Calculated properties

Q: What does GW (G0W0@r2SCAN) give for Ca2HfO4 in Pbam (start: r²SCAN)?
A: The calculated band gap is 6.3 eV.

Task: estimate the rMS-RPBEl result for Au2Pt7 in P-31m.
Answer: calculated band gap 0.0 eV

Task: estimate the HSE06 result for InGa4N5 in Cm.
Answer: calculated band gap 2.2 eV
Experimentally, In0.20Ga0.80N (alloy, P63mc) has a band gap of 2.4 eV (film, 298 K, n-type, corrected for Fermi energy using interpolated electron mass, resonant Raman scattering).

Task: estimate the HSE06 result for Ta2O3(SeO4)2 in R-3m.
Answer: calculated band gap 4.5 eV

Q: What does HSE06 give for Ca4HfN4 in P-1?
A: The calculated band gap is 2.1 eV.

Q: What does DD-RSH-CAM give for Mg3SSe2 in Immm?
A: The calculated band gap is 3.2 eV.

Q: What does B3LYP give for ordered Mg0.5Cd0.5S in P-4m2 ((001) biaxial strain, ε = -3.6%)?
A: The calculated band gap is 3.4 eV.

Q: What does LDA give for Sc2CF2 in R-3m ((0001)-plane biaxial strain: +2.25%, cell clamped out of plane)?
A: The calculated band gap is 1.1 eV.

Task: estimate the HSE06 result for Fe3Ga5O12 in P-3m1.
Answer: calculated band gap 3.1 eV

Q: What does r²SCAN give for Y3NbCo8 in R3m?
A: The calculated band gap is 0.0 eV.

Q: What does HSE12s give for SrCoCuZn in R3m?
A: The calculated band gap is 0.0 eV.

Task: estimate the HSE06 result for TlYbSe2 in R-3m.
Answer: calculated band gap 0.6 eV

Task: estimate the r²SCAN result for V2Cr3 in I4/mmm (-3% biaxial strain in the (001) plane).
Answer: calculated band gap 0.0 eV

Task: estimate the HSE06 result for AgFe2Cl8 in C2/m.
Answer: calculated band gap 1.2 eV

Q: What does AM05 give for ordered Mg0.4Cd0.6S in R3m?
A: The calculated band gap is 1.8 eV.

Task: estimate the r²SCAN result for Sr4Ag3Ge in Pmm2.
Answer: calculated band gap 0.0 eV

Q: What does HSE06 give for Sr3V2O8 in R-3c?
A: The calculated band gap is 5.3 eV.
In experiments on Sr3V2O8 (R-3m), the band gap is 3.45 eV (powder, 295 K, UV-visible diffuse reflectance).

Task: estimate the LDA result for Ni2PdO4 in Cmmm.
Answer: calculated band gap 0.4 eV

Q: What does HSE06 give for Ba3WN4 in Pbca?
A: The calculated band gap is 2.9 eV.

Task: estimate the HSE06 result for TlErSnCl6 in P312 (remark: 4f levels left out).
Answer: calculated band gap 4.5 eV

Q: What does LDA give for ZrAgAl in P-6m2 (uniaxial strain ε = -0.75% along [0001])?
A: The calculated band gap is 0.0 eV.

Task: estimate the HSE06 result for Ag2GeSeS2 in Cmc2_1.
Answer: calculated band gap 1.5 eV

Q: What does HSE06 give for aluminium niobate in F-43m?
A: The calculated band gap is 6.6 eV.

Task: estimate the r2SCAN+rVV10 result for Ba2Ag2Te3 in C2/m.
Answer: calculated band gap 1.5 eV

Q: What does HSE06 give for RbPaTe2Cl in P21/m?
A: The calculated band gap is 2.2 eV.

Q: What does AM05 give for strontium carbonate in R32?
A: The calculated band gap is 4.7 eV.

Q: What does HSE06 give for Sc3Ni6Zn2In in Immm?
A: The calculated band gap is 0.0 eV.

Task: estimate the HSE06 result for KUO(PO4) in C2/c.
Answer: calculated band gap 3.5 eV

Q: What does r²SCAN give for LiTaF6 in R-3?
A: The calculated band gap is 7.1 eV.

Task: estimate the LDA result for RuRhCo2Al4 in I4/mmm (-0.75% biaxial strain in the (001) plane).
Answer: calculated band gap 0.0 eV

Q: What does HSE06+D3(BJ) give for Sc2In2Se5S in Cm?
A: The calculated band gap is 1.7 eV.

Task: estimate the PBEsol result for CoCuIn in I4mm (under an applied pressure of 8 GPa).
Answer: calculated band gap 0.0 eV